First-principles data

According to r2SCAN+rVV10 and r2SCAN, trigonal elemental selenium has an electron polaron coupling constant α of 0.123, an electron-polaron binding energy Eb of 2.1 meV, an electron polaron effective mass of 0.22 m₀, an αh of 0.205, a polaron binding energy for holes of 3.5 meV and a hole-polaron mass m_pol of 0.41 m₀.

At the r2SCAN+rVV10 level, MnCrS4 (P2/m, no. 10) shows a 400–700 nm absorption cross section per volume of a sphere in water in the small-particle limit of 11 μm²/μm³ and a 700–1350 nm absorption cross section per volume of a sphere in water in the small-particle limit of 7.4 μm²/μm³.

According to r2SCAN+rVV10, La4SbS3 (Pmmm, no. 47) has a La-5d N(EF) per eV per La atom of 0.74, a La-4f N(EF) per eV per La atom of 0.17, a Sb-5s N(EF) per eV per Sb atom of 0.003, a Sb-5p N(EF) per eV per Sb atom of 0.12 and a S-3p N(EF) per eV per S atom of 0.057.

At the r²SCAN level, Pt12CuZn3 (P4/mmm, no. 123) shows a Pt-5d N(EF) per eV per Pt atom of 0.83, a Cu-3d N(EF) per eV per Cu atom of 0.27 and a Zn-3d N(EF) per eV per Zn atom of 0.015.

At the r²SCAN level, FrCs3Br4 (Cmmm, no. 65) (-1.5% biaxial strain in the (010) plane) shows a lowest zone-centre optic mode frequency (negative when imaginary) of 21.29 cm⁻¹, an average electronic part of the relative permittivity of 2.502 and a polarization-averaged long-wavelength refractive index of 1.582.

According to r2SCAN+U, RaCoTeO6 (C2, no. 5) has a cobalt 3d occupation number per atom of 6.9, a DOS-weighted average of E − E_VBM over occupied Co 3d states of -3.15 eV, a tellurium 5s occupation number per atom of 0.7, a DOS-weighted average of E − E_VBM over occupied Te 5s states of -9.06 eV, a tellurium 5p occupation number per atom of 1.2 and a DOS-weighted average of E − E_VBM over occupied Te 5p states of -5.01 eV.

At the GGA-PBEsol level, CuCd2InS4 (I-42m, no. 121) shows a G of 22 GPa and an elastic modulus of 59 GPa.

According to r²SCAN, A15 Fe (Pm-3n) has a theoretical density of 7.733 g/cc, a mean distance to the closest neighbouring atom of 2.356 Å, a lattice constant a of 4.578 Å and an average nearest-neighbor distance around Fe (CN = 12) of 2.617 Å. As measured, Fe (cubic) has a density of 7.86 g/cm³ (293 K).

According to r2SCAN+U shifted to the HSE06 gap, Tl3WF6 (C2/m, no. 12) has an index of refraction at 589 nm for light polarized perpendicular to the ab-plane of 1.94, a refractive index along the b axis at 589 nm of 1.99 and a n (E ∥ a, λ = 589 nm) of 2.01.

According to r2SCAN + SOC, Rb2CaGeBr6 (Fm-3m, no. 225) has a spin splitting of the valence band of 0.00 meV, a spin-splitting parameter α of the valence band of 0.00 eV Å, a conduction band spin-splitting energy of 0.00 meV and a conduction-band spin-splitting coefficient α of 0.00 eV Å.

At the r²SCAN level, Y2Pt3AlSi4 (P-4m2, no. 115) shows a 400–700 nm absorption cross section per volume of a sphere in water in the small-particle limit of 15 μm²/μm³ and a 700–1350 nm absorption cross section per volume of a sphere in water in the small-particle limit of 8.0 μm²/μm³.

At the r²SCAN level, InAlTeO6 (P-31c) shows a G of 93.6 GPa, an elastic modulus of 239 GPa, a Poisson ratio (ν) of 0.28, a theoretical density of 6.10 g/cc, an inverse volume compressibility of 176 GPa and a Ranganathan–Ostoja-Starzewski anisotropy index of 0.18.

At the r2SCAN+rVV10 level, MgAl2Te4 (I-42m, no. 121) shows a constant-volume specific heat capacity at 298 K of 0.276 J/(g K).

According to GGA-PBEsol, TiNbMoZn (P4mm, no. 99) (-1% uniaxial strain along [001]) has a lowest zone-centre optic mode frequency (negative when imaginary) of 147.5 cm⁻¹.

At the r2SCAN+rVV10 level, TaSbS4 (C2/m) shows a theoretical density of 5.24 g/cc and a crystal binding energy relative to isolated atoms of 4.66 eV per atom.

At the BEEF-vdW level, a hydrogen interstitial in NbCoGa5 (P4/mmm, no. 123) shows a binding energy Eb of one inserted H atom of -0.54 eV, a volume change on inserting one H atom of 13.0 Å³ and a Δμ_tot of the cell upon incorporation of a single H atom of 0.00 μB.

At the r2SCAN+rVV10 level, BaIn2Sb2 (P63/mmc, no. 194) shows a N(EF) of 0.002 per eV per atom.

According to r²SCAN, K5ReO6 (C2/m) has a G of 25.0 GPa, an elastic modulus of 63.1 GPa, a Poisson ratio (ν) of 0.26, a theoretical density of 4.00 g/cc, an inverse volume compressibility of 43.8 GPa and a Ranganathan–Ostoja-Starzewski anisotropy index of 1.1.

According to r²SCAN, Sr2Au6SnSi (Pmmn, no. 59) has a Sr-4d N(EF) per eV per Sr atom of 0.47, an Au-5d N(EF) per eV per Au atom of 0.056, a Sn-5s N(EF) per eV per Sn atom of 0.093, a Sn-5p N(EF) per eV per Sn atom of 0.26 and a Si-3p N(EF) per eV per Si atom of 0.30.

According to HSE, Hg4N2ICl (P63/mmc) has a formation enthalpy of 0.16 eV per atom.

According to r²SCAN, TiPt3Ga (C2/c, no. 15) has an interband imaginary permittivity ε″ at 3 eV of 20 and an interband imaginary permittivity ε″ at 5 eV of 9.7.

According to r2SCAN+rVV10 with HSE06 band edges, Sn on Sb's site in hexagonal Rb3Sb (P63/mmc) (in the growth that favours it most) has a ΔHf (EF = E_VBM + Eg/2) of 0.47 eV.

At the r²SCAN level, barium monosilicide (BaSi) (Cmcm, no. 63) shows a color coordinate L* of 68, a CIE a* of 7, a b* of -3 and a C* (CIELAB color) of 7.

At the r2SCAN-L level, V2Sn (I4/mmm, no. 139) shows a computed energy gap of 0.00 eV.

At the r²SCAN level, Sc4AuSiC2 (P-6m2, no. 187) shows a scandium 3d occupation number per atom of 1.8, a gold 5d occupation number per atom of 9.7, a barycentre of the filled part of the Au 5d band referenced to the Fermi energy of -5.20 eV, a silicon 3p occupation number per atom of 3.0, a barycentre of the filled part of the Si 3p band referenced to the Fermi energy of -2.07 eV and a carbon 2p occupation number per atom of 3.5.

At the LDA (VWN) level, RhPCl2 (P3m1, no. 156) shows a computed energy gap of 1.67 eV.

At the DD-r2SCANH+SOC level, SrPbSn2O6 (R3, no. 146) (-0.8% uniaxial strain along [0001]) shows a computed Eg (direct) of 4.555 eV.

According to GGA-PBEsol, a chlorine dopant on a tellurium site in Ti3Te (P1, no. 1) (1 in 8) has a substitution energy E_sub of 0.58 eV.

According to r2SCAN+rVV10 shifted to the HSE06 gap, NH4CdCl3 (Pnma, no. 62) has a refractive index in the long-wavelength limit of 1.76, an optical dielectric constant of 3.11, a real part of the complex refractive index at 589 nm of 1.79, a zero-frequency electronic birefringence Δn(0) of 0.013, a refractive-index anisotropy at 589 nm of 0.014 and a constringence of 40. When it is measured, the refractive index is 1.711 (powder, at 589 nm, least principal value, grain immersion in white light).

According to MACE-MPA-0 (machine-learned potential), Hf2V3Co (R-3m, no. 166) has a formation enthalpy of -0.16 eV per atom.

At the r2SCAN+rVV10 shifted to the HSE06 gap level, CaLa2Se4 (Cmcm) shows a computed onset–gap separation (E_onset − E_gap) of 0.60 eV, an optical absorption edge at 10 μm⁻¹ (direct transitions only) of 2.95 eV, a direct absorption coefficient at 589 nm of 0.00 per μm and a limiting efficiency of a 0.5-micrometre-thick solar cell based on the direct absorption spectrum of 9.6 %.

According to r²SCAN, ThCr2Si2-type TbIr2Si2 has a real relative permittivity (n² − k²) at 633 nm of 3.3 and a dielectric loss factor ε″ at 633 nm wavelength of 15.